| crystal | space group | method | volume [Å³ per atom] | experiment |
|---|---|---|---|---|
| CaNiGeSi2 | I4mm, no. 107 | DFT-LDA | 16.0 | - |
| C8H7NS | P2_1, no. 4 | r²SCAN+rVV10 | 10.5 | volume 11.12 Å³/atom (150 K, diffraction) |